Simulation summary

With HISS, we obtain for monoclinic SnSi3Ge3C [Cm, No. 8] an average volume per atom of 19.2 A^3/atom.

With r2SCAN+rVV10, we obtain for tetragonal Tl2GeBrCl3 [I4mm, No. 107] an average volume per atom of 30.3 A^3/atom.

Calculations on Ni3GeSe2S2 [C2] with DFT (r2SCAN) yield an average volume per atom of 18.6 A^3/atom.

Calculations on orthorhombic PbIn3Pd2 [Fmm2, No. 42] with DFT (PBEsol) yield an average volume per atom of 20.6 A^3/atom.

Measurements on SnNb2O6 (C2/c) find a volume of 12.87 Å³/atom (diffraction). Calculations on monoclinic SnNb2O6 (tin niobate) [C2/c, No. 15] with DFT (r2SCAN) yield an average volume per atom of 13.0 A^3/atom.

With DFT (r2SCAN), we obtain for rhombohedral Zn17ZrHf [R3m, No. 160] an average volume per atom of 14.6 A^3/atom.

As measured, BiSbO4 (C2/c) has a volume of 12.86 Å³/atom (293 K, diffraction). With DFT (r2SCAN), we obtain for BiSbO4 [I41/a] an average volume per atom of 13.6 A^3/atom.

Calculations on monoclinic MnTlF4 [C2/c, No. 15] with r2SCAN+U yield an average volume per atom of 15.1 A^3/atom.

With DFT (r2SCAN), we obtain for tetragonal FeCo2Nb [P4/mmm, No. 123] (remark: not the ground state; doubtful: it relaxed to a cell whose proportions differ from the given one's by over 8%) an average volume per atom of 13.0 A^3/atom.

Calculations on trigonal ZnCdMg2S4 [P3m1, No. 156] with SCAN+rVV10 yield an average volume per atom of 22.2 A^3/atom.

Calculations on monoclinic Sr6TeSe2I6 [C2/m, No. 12] with rev-vdW-DF2 yield an average volume per atom of 39.5 A^3/atom.

With AM05, we obtain for tetragonal HfSr2S4 [I4/mmm, No. 139] an average volume per atom of 25.4 A^3/atom.

Calculations on Tl3U2VS6 [C2/m] with DFT (r2SCAN) yield an average volume per atom of 25.5 A^3/atom.

Calculations on cubic SnInRhRu [F-43m, No. 216] with optB88-vdW yield an average volume per atom of 17.5 A^3/atom.

With hybrid DFT (HSE06), we obtain for triclinic CuAg2SbO4 [P1, No. 1] an average volume per atom of 15.3 A^3/atom.

Calculations on trigonal MgCa2O3 [P-3m1, No. 164] with DFT (r2SCAN) yield an average volume per atom of 12.2 A^3/atom.